First-principles data

stannite SnHgCu2Se4, holes by r2SCAN + spin-orbit coupling (remark: The undoped crystal's own electrons and holes change the coefficient by 10 μV/K or more up to 10¹⁹ per cm³ at 300 K, up to 10²⁰ at 600 K and up to 10²⁰ at 900 K, and the second set's often at heavier doping and lower temperature too. Those values, of which some even have their sign reversed, hang on the gap, and on giving electrons and holes the same relaxation time. r2SCAN can close a real gap) -> Seebeck coefficient at 600 K (doping 1e+18 per cm³) -70 μV/K, Seebeck coefficient at 600 K (doping 1e+19 per cm³) -32 μV/K, Seebeck coefficient at 600 K (doping 1e+20 per cm³) 187 μV/K, Seebeck coefficient at 600 K (doping 1e+21 per cm³) 110 μV/K
B2 HgLu by PET-OMAD-S (machine-learned potential) -> volume 23 Å³ per atom; vs expt.: volume 23.46 Å³/atom (diffraction)
CeCaK2Te4 in No. 10 by r2SCAN+rVV10 shifted to the HSE06 gap -> refractive index at 589 nm (at 29° from c) 2.81, refractive index at 589 nm (along b) 3.49, refractive index at 589 nm (at 11° from a) 3.86
Al2InY5 in No. 140 by DFT-r2SCAN -> electrons per atom (filled shells, Al 3p) 2.5, band centre from the Fermi level (filled shells, Al 3p) -1.59 eV
MoP3O9 in No. 9 by r2SCAN+U -> mean spins with what they induce (Mo) 3 μB
Pt3W in No. 59 by DFT-r2SCAN -> states at the Fermi level per eV per atom of its element (W 5d) 1.01, states at the Fermi level per eV per atom of its element (Pt 5d) 0.37
(11-1)-oriented WTaO5 surface in No. 15, outermost layer a half-occupied layer of W, subsurface O, from the bulk band edges by r2SCAN+U -> surface ionization energy 6.3 eV
NbScGe in No. 129 by DFT-r2SCAN -> log moment slope with log volume 0.68, hydrostatic bulk modulus 120 GPa